formula	space group	case	functional	remark	result	experiment
Gd2O2Se	P-3m1	-	r2SCAN	-	Se 4p PDOS per atom integrated over occupied states 4.7; occupied Se 4p band centre relative to the VBM -1.69 eV	-
Ag2MgGeS4	Pmn21	-	r2SCAN	-	modulus of rigidity (G) 16 GPa; Young's modulus 45 GPa	-
CuSe2 on β-Ga2O3(100)	-	-	r2SCAN with HSE06 band edges	this method failed its lab check	Schottky barrier Φn 1.24 eV; Schottky barrier Φp 2.95 eV	-
Bi6CaO20V4	P-1	N_O, site 2i at 0.06 0.81 0.42	DD-RSH-CAM	-	ε(+3/+2) − Ev 1.05 eV; Ec − ε(+3/+2) 3.91 eV	-
Br10NiSm6	P-1	-	r2SCAN+rVV10	-	E(VB) − E(VB−1) 0.10 eV	-
RbPdF3	Pm-3m	-	r2SCAN	-	pressure derivative of the band gap -11.3 meV/GPa; calculated slope of Eg versus the natural logarithm of volume 0.85 eV; calculated logarithmic volume derivative of the minimum direct bandgap -1.23 eV; logarithmic volume derivative of the magnetic moment 0.40; K 75.1 GPa	-
K3AuSn4	Pmmn	(010) surface, ending in K over Sn	r2SCAN	-	calculated Eg(surface) 0.47 eV	-
GaMnO6Rh	P4_2nm	-	r2SCAN+U	-	EFG Vzz (Mn) 1.66 ×10²¹ V/m²; electric field gradient asymmetry η at the manganese nucleus 0.14; Mn quadrupolar coupling constant CQ (absolute value) 13.2 MHz; highest ν_NQR(Mn) 3.95 MHz; EFG Vzz (Ga) -2.40 ×10²¹ V/m²; electric field gradient asymmetry η at the gallium nucleus 0.47	-
Ca2Ga3GeRh4	P-4m2	-	r2SCAN	-	mean Bader effective charge QB of Ca 1.45 e; mean Bader effective charge QB of Rh -0.95 e; mean Bader effective charge QB of Ga 0.28 e; mean Bader effective charge QB of Ge 0.09 e	-
CoPS3	C2/m	-	r2SCAN+D3	D3 may have made this false	calculated min. direct gap 0.88 eV	-
Au3La3Zn8	Immm	-	r2SCAN	-	mean Bader effective charge QB of La 1.46 e; mean Bader effective charge QB of Au -0.92 e; mean Bader effective charge QB of Zn -0.20 e	-
GeS5Sc7	Cmcm	-	r2SCAN	-	electronic DOS at the Fermi energy 0.60 per eV per atom	-
CuHfZn4	P6/mmm	-	LDA	-	calculated E_gap 0.00 eV	-
OTeTh	P4/nmm	-	the study of doping limits (r2SCAN+rVV10, against HSE06's band edges)	-	p-type dopability limit above the valence band edge -0.82 eV; n-type pinning energy below the CBM -1.16 eV	-
F3O2Rb2V	Pnma	-	r2SCAN	-	O quadrupolar coupling constant CQ (absolute value) 2.41 MHz; highest ν_NQR(O) 0.643 MHz	-
K3LuSb2	Ibam	at 300 K	r2SCAN+rVV10	-	single-grain lattice thermal conductivity κl (a axis, 100 nm grain) 0.50 W/m·K; b-axis κph within one 100 nm crystallite 0.47 W/m·K; grain-interior phonon thermal conductivity parallel to c at 100 nm grain size 0.88 W/m·K	-
YScN2	C2	-2% biaxial strain in the (010) plane	r2SCAN	-	E(ε) − E(0) 14.68 meV/atom; mean in-plane normal stress in the tension-positive convention -8.970 GPa	-
CoF6Li6O	C2/m	-	r2SCAN+U	-	mean Bader effective charge QB of Li 0.91 e; mean Bader effective charge QB of Co 1.37 e; mean Bader effective charge QB of O -1.41 e; mean Bader effective charge QB of F -0.91 e	-
La3Ni4P4O2	I4/mmm	-	r2SCAN	-	mean Bader effective charge QB of La 1.85 e; mean Bader effective charge QB of Ni 0.07 e; mean Bader effective charge QB of P -0.79 e; mean Bader effective charge QB of O -1.34 e	-
CrMo2N5W2	P3m1	-1.5% uniaxial strain along [0001]	PET-OMat-S (machine-learned potential)	-	average volume per atom 9.9 Å³/atom	-
AlCuMn4Se8	F-43m	-	r2SCAN	-	electronic DOS at the Fermi energy 0.39 per eV per atom	-
Au2NiTe2	Ibam	-	HSE06	-	maximum absolute local magnetic moment on Ni (atomic-sphere integration) 0.63 Bohr magnetons	-
CdKNaO2	C2/c	-	r2SCAN	-	constant-volume specific heat (Cv, 298 K) 0.538 kJ/(kg K)	-
La17GdCu6O36	Cm	-	r2SCAN+U	-	average volume per atom 14.8 Å³/atom	-
α-OPb	-	-	r2SCAN+rVV10	-	pressure coefficient dω/dp of the highest optical phonon 5.5 cm-1/GPa; mode gamma of the highest-energy phonon 0.29; minimum Grüneisen coefficient of vibrational modes with wavenumbers of at least 50 cm-1 -0.37; bulk modulus (K) 23 GPa	bulk modulus = 23.1 GPa (powder, high-pressure X-ray diffraction)
BaCuScTe3	P2_1/m	-	r2SCAN + spin-orbit coupling	-	r2SCAN-calculated gap including spin-orbit effects 0.25 eV	-
Zr2TiS3H3I3	Cm	-	rev-vdW-DF2	-	enthalpy of formation -1.16 eV per atom	-
Ag15In4Sn	P4/mmm	-	r2SCAN	-	4d-projected local density of states at the Fermi level per eV per silver atom 0.043; 5s-projected local density of states at the Fermi level per eV per indium atom 0.097; 5p-projected local density of states at the Fermi level per eV per indium atom 0.51; 5s-projected local density of states at the Fermi level per eV per tin atom 0.086; 5p-projected local density of states at the Fermi level per eV per tin atom 0.59	-
NbSe2	P-6m2	-	HSE06	-	calculated 1L band gap 0.50 eV	-
CW2	P-31m	-	r2SCAN	-	unscreened Drude plasma energy 5.06 eV; absorptance averaged over the solar spectrum in the opaque limit 39 %; visible light transmission (VLT) through a 10 nm film 22 %; hyperbolic bandwidth 0.00 eV; average interband dielectric loss factor ε″ over the 800–2500 nm band 48	-
GeSbTe	Pnna	-	r2SCAN+rVV10	-	average Bader volume of Ge 22.1 Å³; average Bader volume of Sb 33.9 Å³; average Bader volume of Te 41.2 Å³	-
Pb(001) on RuB2(110) (ruthenium diboride structure)	-	-	r2SCAN+rVV10	-	work of separation 1.53 J/m2; effective work of adhesion min(W_sep, 2γ_metal) 0.93 J/m2; Young contact angle θY 0 deg; interfacial distance 2.23 angstrom	-